Simulation summary

Task: estimate the PBE+U result for delta-molybdenum mononitride (P63mc, No. 186).
Answer: isotropic modulus of rigidity 140 GPa, orientation-averaged Young's modulus 345 GPa and isotropic transverse contraction ratio 0.228
Experimentally, it has a shear modulus of 190 GPa (ultrasonic sound velocities).

Q: What does BEEF-vdW give for BaV2O6·H2O (P212121)?
A: The isotropic modulus of rigidity is 14.9 GPa, the orientation-averaged Young's modulus is 37.5 GPa, the isotropic transverse contraction ratio is 0.256, the elastic stiffness c11 is 51.3 GPa, the elastic stiffness c12 is 21.5 GPa and the elastic stiffness c13 is 16.7 GPa.

Task: estimate the revPBE result for B1 zirconium(III) nitride.
Answer: isotropic modulus of rigidity 144 GPa, orientation-averaged Young's modulus 360 GPa, isotropic transverse contraction ratio 0.252, elastic stiffness c11 507 GPa, elastic stiffness c12 109 GPa and elastic stiffness c13 109 GPa
Experiment gives it a shear modulus of 160 GPa, a Young's modulus of 510 GPa (fcc), a Poisson's ratio of 0.25, a C11 of 471 GPa (rock salt) and a C12 of 88 GPa (rock salt).

Task: estimate the BLYP result for tetragonal calcium wolframate.
Answer: isotropic modulus of rigidity 31.2 GPa, orientation-averaged Young's modulus 81.2 GPa, isotropic transverse contraction ratio 0.303, elastic stiffness c11 122 GPa, elastic stiffness c12 44.4 GPa and elastic stiffness c13 44.7 GPa
When it is measured, the shear modulus is 37.23 GPa (tetragonal, 293 K, Hill average of measured adiabatic single-crystal elastic constants), the Young's modulus is 96 GPa, the Poisson's ratio is 0.29, the C11 is 141 GPa (scheelite, single crystal, 298 K), the C12 is 62.6 GPa (tetragonal, single crystal, 298 K) and the C13 is 50.4 GPa (single crystal, 293 K).

Task: estimate the rVV10 result for orthorhombic osmium diboride.
Answer: isotropic modulus of rigidity 173 GPa, orientation-averaged Young's modulus 435 GPa, isotropic transverse contraction ratio 0.259, elastic stiffness c11 528 GPa, elastic stiffness c12 165 GPa and elastic stiffness c13 117 GPa
As measured, it has a Young's modulus of 410 GPa (polycrystal, nanoindentation).

Q: What does r2SCAN+D4 give for alpha-niobium(IV) oxide?
A: The isotropic modulus of rigidity is 91.6 GPa, the orientation-averaged Young's modulus is 244 GPa, the isotropic transverse contraction ratio is 0.331, the elastic stiffness c11 is 403 GPa, the elastic stiffness c12 is 123 GPa and the elastic stiffness c13 is 178 GPa.
As measured, NbO2 (I41/a) has a shear modulus of 97.19 GPa (tetragonal, 296 K, Hill average from single-crystal constants, ultrasonic pulse), a Poisson's ratio of 0.318 (tetragonal, 298 K, Hill average from single-crystal constants, ultrasonic pulse), a C11 of 433 GPa (low-temperature phase (distorted rutile), at low temperature), a C12 of 93 GPa (low-temperature phase (distorted rutile), single crystal, low temperature) and a C13 of 171 GPa (single crystal, 293 K).

Task: estimate the r2SCANh result for elemental barium (Im-3m, No. 229).
Answer: isotropic modulus of rigidity 5.91 GPa, orientation-averaged Young's modulus 14.4 GPa, isotropic transverse contraction ratio 0.217, elastic stiffness c11 12.4 GPa, elastic stiffness c12 6.5 GPa and elastic stiffness c13 6.5 GPa
As measured, Ba (Im-3m) has a shear modulus of 4.8 GPa, a Young's modulus of 13 GPa (bcc), a Poisson's ratio of 0.28 (bcc, polycrystal, derived from measured elastic moduli), a C11 of 12.6 GPa (single crystal) and a C12 of 8 GPa (single crystal).

Task: estimate the r2SCAN+D3 result for orthorhombic caesium lead bromide.
Answer: isotropic modulus of rigidity 7.05 GPa, orientation-averaged Young's modulus 18.9 GPa, isotropic transverse contraction ratio 0.337, elastic stiffness c11 30.8 GPa, elastic stiffness c12 13.0 GPa and elastic stiffness c13 18.4 GPa
Experimentally, it has a Young's modulus of 15.8 GPa.

Task: estimate the HSE06+D3 result for magnesite (magnesium carbonate) (R-3c, No. 167).
Answer: isotropic modulus of rigidity 73.1 GPa, orientation-averaged Young's modulus 182 GPa, isotropic transverse contraction ratio 0.245, elastic stiffness c11 274 GPa, elastic stiffness c12 77.9 GPa and elastic stiffness c13 61.1 GPa
Experimentally, MgCO3 (R-3c) has a shear modulus of 68 GPa (Voigt-Reuss-Hill average of ultrasonic constants), a Young's modulus of 169.7 GPa (magnesite), a Poisson's ratio of 0.247 (magnesite), a C11 of 259 GPa (ultrasonic), a C12 of 82.9 GPa (Brillouin spectroscopy) and a C13 of 58.8 GPa (magnesite, 298 K).